Simulation summary

compound & space group & case & method & remark & result & experiment \\
\hline
Ru (0001)/wurtzite-structured BeO (11$\bar{2}$0) interface & - & - & r2SCAN+rVV10 & this method failed a lab check: a work of adhesion's change between two substrates & interfacial cleavage energy 0.92 J m⁻²; work of adhesion W$_{ad}$ (at most 2γ_metal) 0.92 J m⁻²; θ$_{c}$ 136 degrees & - \\
CoCr$_{2}$Se$_{4}$ & #12 & - & r2SCAN & - & elastic stiffness C44 58.6 GPa; elastic stiffness C55 47.1 GPa; elastic stiffness C66 25.8 GPa; elastic stiffness C15 -8.7 GPa; elastic stiffness C25 12.4 GPa; elastic stiffness C35 3.7 GPa & - \\
FeI2Br & Imm2 & - & r2SCAN+U+rVV10 & - & calculated direct band gap 1.15 eV; calculated E$_{g}$^SOC 0.81 eV & - \\
Al$_{2}$AuBa & #63 & - & r2SCAN & - & elastic stiffness C11 130 GPa; elastic stiffness C12 25.6 GPa; elastic stiffness C13 45.2 GPa; elastic stiffness C22 81.2 GPa; elastic stiffness C23 23.1 GPa; elastic stiffness C33 102 GPa & - \\
CsO$_{8}$RhSe$_{2}$ & #147 & - & HSE06 & - & calculated band-gap energy 3.8 eV & - \\
Br$_{2}$Hg$_{5}$O$_{4}$ & #72 & - & r2SCAN & - & rigidity modulus 14.2 GPa; elastic modulus 39.2 GPa; ν 0.38; crystallographic density D$_{x}$ 9.26 g cm⁻³; bulk modulus of elasticity 51.9 GPa; universal anisotropy factor A$_{U}$ 1.0 & - \\
Ca$_{4}$KSb$_{3}$ & #123 & - & HSE06 & - & wavenumber of the lowest-lying optical phonon at the Brillouin zone centre (negative if imaginary) -38.21 1/cm & - \\
Ge$_{2}$NaO$_{6}$V (110) & #15 & O termination above VO, from the bulk band edges & r2SCAN+U & - & surface ionization potential (IP) 5.8 eV & - \\
AgF$_{2}$ & #71 & - & HSE06+D3(BJ) & - & calculated band-gap energy 0.0 eV & AgF2 (alpha-AgF2, Pbca): band gap = 2.2 eV (ceramic, spectroscopic ellipsometry) \\
FeCl2F & Pnna & - & r2SCAN+U & - & ΔE$_{hull}$ 74 meV/atom; crystallographic density D$_{x}$ 3.10 g cm⁻³ & - \\
CoNiPt$_{2}$W$_{2}$ & #99 & cell parameters taken from Fe$_{2}$CoPt$_{2}$Ni & r2SCAN+rVV10 & - & near-Fermi-level density of states (DOS, window half-width ≈ 0.2 eV) 0.644 states/eV per atom; spin polarization P close to the Fermi level -13.35 %; largest atomic spin magnetic moment 1.941 μ_B & - \\
B$_{2}$F$_{2}$O$_{3}$Sr & #150 & - & r2SCAN & - & cell volume per atom 10 Å³/atom & - \\